Computed values

r²SCAN predicts that CuEuFTe in P4/nmm, No. 129 (remark: with spin-orbit coupling) has an energy relative to competing phases of 45 meV atom⁻¹. HSE predicts that a S-for-Se substitution in Cu2O5Sc2Se2Sr3 in I4/mmm, No. 139 (1 in every 4 substituted) has a computed widest DOS gap near the Fermi level E_F of 2.884 eV and a computed electronic gap between occupied and empty levels of 2.884 eV. When undoped Cu2O5Sc2Se2Sr3 (I4/mmm) is measured, the band gap is 2.9 eV. revPBE predicts that MgBr2 in P-3m1 (remark: it relaxed far from the starting structure) has a computed minimum vertical gap between the valence and conduction bands of 4.65 eV. Experimentally, MgBr2 (P-3m1) has a band gap of 8.2 eV. rVV10 gives AsSe2 in C2/m, No. 12 a volume per atom of 26.5 Å³ per atom. r²SCAN predicts that Ga2S3 in Cm has a d_min(Ga–first shell) of 2.184 Å and a maximum first-shell bond length around gallium of 2.374 Å. r²SCAN predicts that the Ge 3d level in orthorhombic antiperovskite Ba3GeO (reference: germanium, in space group 227) has a core-electron binding energy (CEBE) measured from the VB top of 27.69 eV, a core-electron binding energy shift (ΔCEBE) of -1.67 eV, an initial-state contribution to the core-level shift of -1.53 eV and a relaxation contribution to the binding energy shift of -0.14 eV. r2SCAN with HSE06 band edges predicts that P on As's site in BeSnAsP in I212121 (in the growth that favours it most) has an E_form (E_F at midgap) of -0.03 eV. r2SCAN+U gives CaCoLa2O6 in P2_1/c, No. 14 a ratio of bulk to shear moduli (K/G) of 2.39, a longitudinal sound velocity v_L of 6.10 km s⁻¹, a speed of sound (transverse waves) of 3.16 km s⁻¹, a mean acoustic wave velocity of 3.54 km s⁻¹, a Θ_D of 449 K and a lower limit of lattice thermal conductivity of 1.3 W/m·K. r²SCAN gives red bronze KMo3O9 a formation energy per atom of -2.16 eV per atom. r2SCAN+U predicts that FeLi4O4 in P-1, No. 2 has a m_e* of 3.40 mₑ. HSE predicts that a defect pair of a N vacancy and a C-for-Ga substitution in gallium nitride (remark: C_Ga–v_N can rearrange into a lower defect; at or just beyond a band edge in HSE06) has an acceptor ionization energy (-/0) of 3.22 eV and a (-/0) acceptor level below the conduction band of -0.02 eV. r²SCAN predicts that AlGa2Y5 in I4/mcm, No. 140 has an electron count per formula unit in the interstitial region of 0.04. r2SCAN+rVV10 with HSE06 band edges predicts that Ga vacancy in BiIn2GaS6 in P21/m (in the growth that favours it most) (remark: further charges may be stable) has an energy of formation for net charge -3 with the electron chemical potential at the VBM of 6.66 eV. r2SCAN+U gives NiB4O7 in Cmcm an ω_max of 1320 cm^-1, a highest LO phonon frequency at Γ of 1320 cm^-1, a DOS-weighted average phonon frequency ω_av of 663 cm^-1, a Debye temperature Θ_D based on the mean phonon frequency ⟨ω⟩ of 1271 K, a largest phonon DOS gap of 0 cm^-1 and an E_ZPE of 123.2 meV atom⁻¹. r2SCAN+U predicts that FeO24P6Sb2V3 in P1, No. 1 has a depth of the opposite-spin VBM below the overall VBM of 0.18 eV and an energy separation between the spin-up and spin-down conduction band minima of 0.36 eV. r²SCAN gives Au8BiSr2 in C2/m, No. 12 a CIELAB lightness L* of 82, a redness (a*) of 0.00, a color parameter b* of 6 and a colour coordinate C* (CIELAB) of 6. r²SCAN gives GaLa2Ru2Sn in Cm, No. 8 a CIELAB lightness L* of 77, a redness (a*) of -3, a color parameter b* of 7 and a colour coordinate C* (CIELAB) of 7. HSE predicts that NbPd3 in Pmmn, No. 59 has a density of electronic states g(E) within roughly 0.4 eV on either side of the Fermi level of 0.416 states/eV per atom. r2SCAN+rVV10 gives Al3Ba3P5 in R-3c, No. 167 an n-type DOS effective mass of 3.3 mₑ, a conduction-band effective DOS at 300 K of 1.5e+20 cm^-3, a CB1–CB2 separation of 0.00 eV, an effective mass of a hole (m*_h) of 1.8 mₑ, a hole density-of-states effective mass of 3.3 mₑ and an effective valence band density of states (300 K) of 1.5e+20 cm^-3. r²SCAN gives olivine GeInLiO4 a splitting of the top two valence bands of 0.00 eV. r²SCAN gives MgTi2O5 in Cmc21 a Mg-projected ⟨ω_ph⟩ of 341 cm^-1, a Ti-projected ⟨ω_ph⟩ of 311 cm^-1 and an O-projected ⟨ω_ph⟩ of 443 cm^-1. G0W0+BSE predicts that AlB2InN4 in Pm, No. 6 has a BSE refractive index at 589 nm of 2.350. r²SCAN gives Hf15N15O9Ti in R3, No. 146 (remark: the magnetic order is undecided) a maximum magnetic moment on an individual atom of 0.70 Bohr magnetons, a saturation magnetization of 0.02 T and an energy gain of the FM state over the most stable alternative spin configuration of 0.0 meV per magnetic atom. r2SCAN+rVV10 gives Tl5Mg3Br12 in P-62m a ρ × λ (worst axis) of 129 ×10⁻¹⁶ Ω m².